First-principles data

| formula | symmetry | system | measured | theory | remark | result |
|---|---|---|---|---|---|---|
| xenotime-type scandium(III) phosphate | - | - | band gap = 7.2 eV | DFT-HSE06 | - | calculated band gap 6.7 eV |
| CsPd2Cl8 | P2/m | - | - | r2SCAN+rVV10 | - | volume 28 Å³/atom |
| Fe5Ti2WO12 | P1 | - | - | r2SCAN+U | - | volume 11 Å³/atom |
| ErIrSi3 | I4mm | uniaxial strain ∥ [001]: -0.8% | - | DFT-PBEsol | - | lattice constant a 4.146 Å; lattice constant c 9.719 Å; density 8.819 g/cm³; mean distance to the nearest neighbour 2.471 Å; shortest distance from Ir to its first shell of neighbours 2.308 Å; longest distance from Ir to its first shell of neighbours 2.346 Å |
| Mg2NiPdGe2 | Ibam | - | - | DFT-r2SCAN | - | states at the Fermi level 0.50 per eV per atom |
| film of hexagonal Ti(10-11) on cubic ZnSe(110) | - | - | - | r2SCAN+rVV10 | - | shortest distance across 2.46 Å; interface dipole 0.03 eV |
| ordered CaSi0.5Ge0.5O3 | Fm-3m | with the lattice vectors of Sr2SiGeO6 | - | DFT-r2SCAN | - | lowest optical phonon at the zone centre (negative if imaginary) -167.2 cm⁻¹; mean electronic relative permittivity 3.830; long-wavelength refractive index (mean over directions) 1.957; birefringence (extraordinary less ordinary index) 0.000 |
| Pd6AuGe | P4/mmm | - | - | DFT-r2SCAN | - | electrons per atom (filled shells, Ge 4p) 2.5; band centre from the Fermi level (filled shells, Ge 4p) -4.42 eV |
| Cu2RuO5 | C2/m | (11-1) surface, ending in O over half a plane of Cu and O | - | DFT-r2SCAN | - | work function 5.7 eV |
| ordered MgGe0.5Si0.5N2(0 1 0) | Pmn2_1 | - | - | DFT-r2SCAN | - | surface ionization energy 4.5 eV |
| CaRhGa6 | P4/mmm | - | - | DFT-r2SCAN | - | reflectance (450 nm) 57 %; reflectance (550 nm) 57 %; reflectance (633 nm) 58 %; reflectance (650 nm) 57 % |
| Cd3Zn3S5Se | P3m1 | - | - | DFT-r2SCAN | without LO-TO splitting | highest zone-center phonon frequency 336 cm-1 |
| Pd8AlSi2 | C2/m | - | - | DFT-r2SCAN | - | states at the Fermi level 0.39 per eV per atom |
| LiCu3O4 | C2/m | - | - | r2SCAN+U | - | largest atomic moment 0.65 μB; magnetisation 0.00 T; lead of parallel spins over the best other order -145 meV per magnetic atom |
| Cu4Ag | Pmmn | - | - | DFT-r2SCAN | - | plasma frequency 8.39 eV; rms Fermi velocity 11.1 ×10⁵ m/s; resistivity times mean free path 7.92 ×10⁻¹⁶ Ω m²; lowest plasma frequency 8.04 eV; highest plasma frequency 8.62 eV; resistivity times mean free path along best axis 7.48 ×10⁻¹⁶ Ω m² |
| W3Rh | Pm-3m | - | - | SevenNet-l3i5 (machine-learned potential) | - | bulk modulus 279 GPa |
| Sr2Ta2O5N | P4/mmm | - | - | DFT-r2SCAN | - | interband ε2 (3 eV) 0.70; interband ε2 (5 eV) 3.6 |
| SrCu4O3 | Pmma | - | - | DFT-r2SCAN | - | net magnetic moment 0.0 μB/atom |
| hexagonal-diamond germanium | P6_3/mmc | uniaxial strain ∥ [1-100]: -3% | Ge (P63/mmc): a = 3.986, c = 6.577 Å (nanostructure, synchrotron X-ray diffraction); unstrained Ge (diamond, Fd-3m): density = 5.32 g/cm³ (298 K) | DFT-r2SCAN | - | lattice constant a 3.913 Å; lattice constant c 6.616 Å; density 5.396 g/cm³; mean distance to the nearest neighbour 2.416 Å; shortest distance from Ge to its first shell of neighbours 2.416 Å; longest distance from Ge to its first shell of neighbours 2.463 Å |
| K2CaCu2Cl6 | C2/m | - | - | r2SCAN+rVV10 | - | quadrupole coupling size (Ca) 1.00 MHz; highest NQR line (Ca) 0.208 MHz; field gradient Vzz (Cu) 11.8 ×10²¹ V/m²; field gradient's asymmetry (Cu) 0.05; quadrupole coupling size (Cu) 62.6 MHz; highest NQR line (Cu) 31.3 MHz |
| ZnIr2Te4 | Fd-3m | - | - | r2SCAN+rVV10 | - | bulk modulus 86 GPa |
| LaFeSnO5 | P2_12_12_1 | - | - | r2SCAN+U+rVV10 | - | density 6.25 g/cm³; energy above competing phases 45 meV/atom |
| Lu3NbO7 | Pnma | - | - | DFT (LDA) | - | hole mass (harmonic mean over directions) 1.788 m_e |
| Ta3VIr4 | P2/m | - | - | DFT-r2SCAN | - | mean Bader basin volume (Ta) 12.5 Å³; mean Bader basin volume (V) 9.9 Å³; mean Bader basin volume (Ir) 18.8 Å³ |
| SrFe2O6 | P-31m | - | - | PBEsol+U+SOC | not the ground state | mean electron effective mass 1.42 m_e |
| NaAg3O2 | Ibam | - | - | DFT-r2SCAN | without LO-TO splitting | highest zone-center phonon frequency 502 cm-1 |
| NaSr2InCl6 | R3 | - | - | r2SCAN+rVV10 | - | energy above hull 82 meV/atom; cohesive energy 3.86 eV/atom; density 2.85 g/cm³ |
| CoGeTeO6 | P312 | - | - | DFT-r2SCAN | - | largest atomic moment 2.63 μB; magnetisation 0.00 T; lead of parallel spins over the best other order -11 meV per magnetic atom |
| AgPSe3F6 | C2/m | - | - | r2SCAN+rVV10 | - | hole mass (normal to the ab plane) 1.8 m_e; hole mass (along b) 5.2 m_e; hole mass (along a) 5.2 m_e |
| BaCaAuSi3 | Fmmm | - | - | DFT-r2SCAN | - | elastic constant (C11) 172 GPa; elastic constant (C12) 26.2 GPa; elastic constant (C13) 46.5 GPa; elastic constant (C22) 105 GPa; elastic constant (C23) 26.5 GPa; elastic constant (C33) 168 GPa |
| YScMgIn | F-43m | - | - | DFT-r2SCAN | - | absorption of a small sphere in water (400 to 700 nm) 17 μm²/μm³; absorption of a small sphere in water (700 to 1350 nm) 4.5 μm²/μm³ |
| ordered Cd0.75Zn0.25S | P-43m | H_{i} | - | DFT-HSE06 | further charges may be stable | transition level above valence band (+1/-1) 2.21 eV; transition level below conduction band (+1/-1) 0.12 eV |